Calculated properties

Calculations on carbon diselenide (CSe₂) (space group Cmce) (under 3 GPa pressure) with HSE06+D3 yield a calculated bandgap of 2.21 eV.

With hybrid DFT (HSE06), we obtain for C₁₂H₈CdN₂O₄S (space group P4̄2₁m) a calculated bandgap of 3.28 eV.

With HSE12, we obtain for Sr₄AuHg₃ (space group Pmm2) a calculated bandgap of 0.00 eV.

Calculations on PtV₂Ge₄ (space group R3̄m) with HISS yield a calculated bandgap of 0.00 eV.

Measurements on CdSe (F-43m) find a band gap of 1.7 eV (sphalerite, 300 K, direct). Calculations on zinc-blende cadmium(II) selenide with HSEsol yield a calculated bandgap of 1.41 eV.

With hybrid DFT (HSE06), we obtain for a chemically disordered alloy of Bi₀.₇₅Y₀.₂₅F₃ (space group Pnma) a calculated bandgap of 6.72 eV.

With evGW@r2SCAN, we obtain for Sr₂OTe (space group P4/nmm) a calculated bandgap of 3.62 eV.

Calculations on Rb₂ReO₂F₄ (space group Cmc2₁) with hybrid DFT (HSE06) yield a calculated bandgap of 2.37 eV.

Calculations on KTlZn2P2 (space group P-3m1) with DFT (LDA) yield a calculated bandgap of 0.50 eV.

Calculations on K₂InGaSn₄ (space group Cc) with r2SCAN+rVV10 yield a calculated bandgap of 0.73 eV.

Calculations on CuAl₃Sb₂Te₂ (space group P4̄m2) with hybrid DFT (HSE06) yield a calculated bandgap of 1.63 eV.

When unstrained ThO2 (Fm-3m) is measured, the optical gap is 6.0 eV (approximate value). Calculations on thorium oxide (ThO₂) (space group Fm3̄m) (-1.5% strain applied along the [111] axis) with RS-DDH yield a calculated bandgap of 6.56 eV.

Calculations on Mg₂InNbN₄ (space group Pmn2₁) with DFT (r2SCAN) yield a calculated bandgap of 3.00 eV.

With hybrid DFT (HSE06), we obtain for Cu₂ZnSnS₂Te₂ (space group Fmm2) (under 4 GPa pressure) a calculated bandgap of 0.54 eV.

With DFT-PBEsol, we obtain for In₂Al₃GaAs₄P₂ (space group Cm) (under 1 GPa pressure) a calculated bandgap of 0.62 eV.

With HISS, we obtain for rhombohedral samarium oxide fluoride a calculated bandgap of 0.00 eV.

Calculations on a chemically disordered alloy of MoSe₀.₂₂₉S₁.₇₇₁ (space group R3m) with hybrid DFT (HSE06) yield a calculated bandgap of 1.44 eV.

Calculations on HfSiGe2O8 (space group P-1) (P-1 order with 50% unlike pairs) with DFT-PBEsol yield a calculated bandgap of 2.13 eV.

With hybrid DFT (HSE06), we obtain for SrGa₂As₂O₇ (space group R32) a calculated bandgap of 5.38 eV.

With DFT (r2SCAN), we obtain for PtGe₂O₆ (space group P3̄1m) a calculated bandgap of 1.32 eV.

Experiment gives Sr2YTaO6 (P21/c) at ambient pressure an optical gap of 4.7 eV (at room temperature, from the onset of optical absorption). With DD-PBE0, we obtain for double perovskite strontium yttrium tantalate (under 8 GPa pressure) a calculated bandgap of 6.06 eV.

With hybrid DFT (HSE06), we obtain for LiMgZnBeScSe₅ (space group P1) a calculated bandgap of 2.27 eV.

With hybrid DFT (HSE06), we obtain for LaIn₃Bi₂ (space group C2/c) a calculated bandgap of 0.00 eV.

Calculations on SbAs₃Te₆ (space group P2₁/m) (+3.6% (001) biaxial strain, out-of-plane dimension fixed) with hybrid DFT (HSE06) yield a calculated bandgap of 0.68 eV.